Simulation summary

| formula | space group | system | theory | remark | highest phonon wavenumber at q = 0 (without LO–TO splitting) [cm^-1] | experiment |
|---|---|---|---|---|---|---|
| V6SnSb | Pm-3 | - | GGA-PBEsol | without LO-TO splitting | 274 | - |
| MgCd3Hg2Te6 | P3m1 | +3.6% strain along [1-100], no Poisson relaxation | MACE-MPA-0 (machine-learned potential) | without LO-TO splitting | 230 | - |
| Zr3WSe6 | R-3 | - | PET-OMat-S (machine-learned potential) | without LO-TO splitting | 241 | - |
| KMg3CdP3 | Pmm2 | - | r²SCAN | without LO-TO splitting | 364 | - |
| CaTiGeO5 | C2/c | - | r²SCAN | has imaginary modes; without LO-TO splitting | 882 | - |
| Gd2BiO2 | I4/mmm | - | HSE12 | without LO-TO splitting | 518 | - |
| BaS | Pm-3m | - | r²SCAN+rVV10 | has imaginary modes; without LO-TO splitting | 122 | BaS (Fm-3m): highest zone-centre phonon 150 cm⁻¹ (infrared reflection TO mode) |
| Cu3Sn | P63/mmc | - | BEEF-vdW | without LO-TO splitting | 205 | - |
| ZrNb4 | C2/m | at the lattice parameters of TiNb4 | r²SCAN | without LO-TO splitting | 184 | - |
| Y2IrO6 | P42/mnm | - | r²SCAN | without LO-TO splitting | 765 | - |
| Ba2RuInO6 | Fm-3m | - | r²SCAN | not the ground state; without LO-TO splitting | 762 | - |
| AlBN2 | P3m1 | - | GGA-PBEsol | without LO-TO splitting | 1019 | - |